Computed values

r²SCAN+rVV10 predicts that K3TlIn2I6 (space group No. 12) has a Bader partial charge averaged over K sites of 0.82 e, a Bader partial charge averaged over Tl sites of 0.60 e, a Bader partial charge averaged over In sites of 0.64 e and a Bader partial charge averaged over I sites of -0.73 e.
Experimentally, P (black phosphorus, Cmce) has a band gap of 0.31 eV (single crystal, literature experiment) and a hole mass of 0.166 m_e (single crystal, cyclotron mass, field perpendicular to bc plane, 10.4 meV, cyclotron resonance). HSE06+D3 gives P (space group R-3m) a calculated minimum direct energy gap of 4.088 eV and a hole eff. mass (directional harmonic avg.) of 1.572 m₀.
r2SCAN predicts that Li2CrHf2S6 (space group No. 12) has a ΔE_hull of 14 meV atom⁻¹, an E_coh of 4.96 eV/atom, a calculated density of 4.84 g cm⁻³ and a formation energy per atom including spin-orbit coupling of -1.587 eV/atom.
r2SCAN gives CrRhAl5 (space group P4/mmm) a 3d-projected electron count per Cr site in the occupied bands of 5.2, a mean energy of the filled chromium 3d states measured from the Fermi level of -2.11 eV, a 4d-projected electron count per Rh site in the occupied bands of 8.6, a mean energy of the filled rhodium 4d states measured from the Fermi level of -3.56 eV, a 3p-projected electron count per Al site in the occupied bands of 2.1 and a mean energy of the filled aluminum 3p states measured from the Fermi level of -3.98 eV.
r²SCAN+D3(BJ) predicts that C16H16N2O4 (space group No. 2) has a calculated band gap Eg of 3.53 eV.
r2SCAN gives MnFe2Rh9 (space group No. 123) an average volume of manganese atoms by Bader partitioning of 9.8 Å3, an average volume of iron atoms by Bader partitioning of 9.8 Å3 and an average volume of rhodium atoms by Bader partitioning of 14.8 Å3.
HSE06 gives CdRhPdZn (space group F-43m) (remark: without LO-TO splitting) an ω_max(Γ) of 195 cm⁻¹.
r2SCAN predicts that Ti3Mo2Zn (space group Cmmm) has a plasma energy of 4.62 eV, a Fermi velocity vF (rms) of 3.91 ×10⁵ m/s, a figure of merit ρ0λ of 9.57 ×10⁻¹⁶ Ω m², a smallest principal plasma frequency of 3.86 eV, a largest principal plasma frequency of 5.72 eV and a resistivity–mean free path product along the best axis of 6.21 ×10⁻¹⁶ Ω m².
HSE06 gives Ga substituting for Al in amorphous O0.625Al0.25Hf0.125 (remark: this method missed its lab check; a learned potential made the glass; only 2 of 6 sites gave a value) a σ[ε_vert(+1→0) − E_VBM] over sites of 0.07 eV.
r2SCAN predicts that Y5Ag2Si2 (space group No. 64) has a D(EF) of 0.72 per eV per atom.
HSE06 predicts that Tb substituting for Cu in Cu3NbSe2S2 (space group No. 35) (multiplicity 4, Wyckoff letter c, fractional position 0.25, 0.25, 0.48) (remark: further charges may be stable; 4f levels left out) has a (+2/+1) thermodynamic transition level above the valence band edge of 0.81 eV, a (+2/+1) thermodynamic transition level below the conduction band edge of 1.51 eV, a (+1/0) thermodynamic transition level above the valence band edge of 1.68 eV and a donor ionization energy (+1/0) of 0.64 eV.
r²SCAN+rVV10 gives ordered Hf0.5Zr0.5Se2 (space group No. 12) a valence band DOS mass of 0.94 m₀, a NV (300 K) of 2.3e+19 cm⁻³ and an energy separation between the two highest valence bands of 0.00 eV.